Calculated properties

Calculations on RhLiGeO4 [Imma] with r2SCAN meta-GGA yield an energy above hull (E_hull) of 0.0 meV per atom, an E_coh per atom of 4.86 eV atom⁻¹ and a density ρ of 5.63 g/cc. In experiments on RhLiGeO4 (spinel), the density is 5.55 g/cm³ (X-ray density).

Calculations on Tl2SrGeI6 [R3] with r2SCAN+rVV10 yield an absolute value of the nuclear quadrupole coupling constant of germanium of 0.299 MHz and a highest NQR transition frequency for Ge of 0.050 MHz.

Calculations on Pt2GaCrO8 [Cmmm] with r2SCAN meta-GGA yield an average QTAIM charge of Pt of 1.82 e, an average QTAIM charge of Ga of 2.05 e, an average QTAIM charge of Cr of 2.09 e and an average QTAIM charge of O of -0.97 e.

With DFT (PBEsol), we obtain for NiAsO2 [P1] (ferromagnetic) (remark: doubtful) a formation energy of -0.79 eV atom⁻¹.

Calculations on γ-AgI(100) deposited on cubic MgSe2(100) with r2SCAN+rVV10 with HSE06 band edges yield a valence band offset of AgI with respect to MgSe2 of -0.0108 eV and a conduction band offset of AgI with respect to MgSe2 of -0.400 eV.

Calculations on NpCu2Ba2S5 [C2/m] with r2SCAN meta-GGA yield an energy above hull (E_hull) of 0.0 meV per atom, an E_coh per atom of 4.83 eV atom⁻¹, a density ρ of 5.68 g/cc and a spin-orbit-corrected formation energy per atom of -1.710 eV atom⁻¹.

Calculations on ScTlSe2 [R-3m] (carriers: electrons) with PBEsol, with HSE06's band energies yield an electron mobility along the highest-mobility axis (full matrix elements) of 26 cm²/(V s), an ab-plane electron mobility μ_e for tetragonal, trigonal or hexagonal symmetry of 21 cm²/(V s), an electron mobility along [001] (tetragonal) or [0001] (trigonal or hexagonal) of 26 cm²/(V s), an n-type weighted mobility of 60 cm²/(V s), a momentum relaxation time τ_m of electrons of 11 fs and an abs(S) at n_e = 10¹⁸ cm⁻³ (same model) of 540 μV/K.

Calculations on C14H10ClNO6 [P-1] with r2SCAN+rVV10 yield a hole effective mass m_h* at 9° to the [1−10] axis of 4.1 m₀, a hole effective mass m_h* at 10° to the [11−1] axis of 13 m₀ and a hole effective mass m_h* at 15° to the [111] axis of 27 m₀.

With HSE06 hybrid DFT, we obtain for Ag3Na2RbSb2 [R-3m] a theoretical E_g (direct) of 0.98 eV, a theoretical SOC-corrected band gap of 0.80 eV and a theoretical direct band gap with SOC of 0.80 eV.

Calculations on the interface between AuLu and amorphous Al2O3 with r2SCAN meta-GGA (remark: a learned potential made the glass) yield a metal work function after separation from the dielectric of 3.17 eV and an unrelaxed work of separation of 2.54 J m⁻².

Calculations on β-gallium(II) sulfide with HSE06+D3 yield a mean atomic volume of 20.9 Å^3/atom. When it is measured, the volume is 21.57 Å³/atom (diffraction).

With r2SCAN+rVV10, we obtain for IrRu5Nb4 [P-1] an electronic DOS in a window of about ±0.4 eV centered on the Fermi energy of 0.636 states/eV per atom.

With r2SCAN meta-GGA, we obtain for HoCoC2 [Amm2] an absorption cross section per unit volume of a small sphere in water from 400 to 700 nm of 12 μm²/μm³ and an absorption cross section per unit volume of a small sphere in water from 700 to 1350 nm of 8.4 μm²/μm³.

Calculations on ZnN6 [C2] with r2SCAN meta-GGA (remark: doubtful) yield an electron effective mass of 1.38 m₀.

With r2SCAN meta-GGA, we obtain for CsYS2O8 [P-3] a main component V_zz of the EFG tensor at Cs of 5.26 ×10²¹ V/m², an asymmetry parameter of the electric field gradient at Cs of 0.00, an absolute value of the nuclear quadrupole coupling constant of cesium of 0.436 MHz, a highest NQR transition frequency for Cs of 0.093 MHz, a main component V_zz of the EFG tensor at Y of -1.49 ×10²¹ V/m² and an asymmetry parameter of the electric field gradient at Y of 0.00.

Calculations on Cs2GeF4 [P21/m] with r2SCAN meta-GGA yield a mean atomic volume of 30.0 Å^3/atom.